Computed values

r²SCAN+rVV10 predicts that BeHF in P-1 has a mean atomic volume of 10.1 Å³ per atom.
PET-MAD-S 1.6 (machine-learned potential) predicts that rhombohedral Sb (biaxially strained by -1.5% in the (101̄0) plane) has a mean atomic volume of 31.1 Å³ per atom. When unstrained Sb (R-3m) is measured, the volume is 29.96 Å³/atom (4 K, diffraction).
PET-MAD-S 1.6 (machine-learned potential) gives wurtzite AlN in P63mc a mean atomic volume of 10.4 Å³ per atom. In experiments on AlN (P63mc), the volume is 10.43 Å³/atom (diffraction).
DFT (PBE) gives YbNiZn in P6̄2m, no. 189 a mean atomic volume of 17.8 Å³ per atom.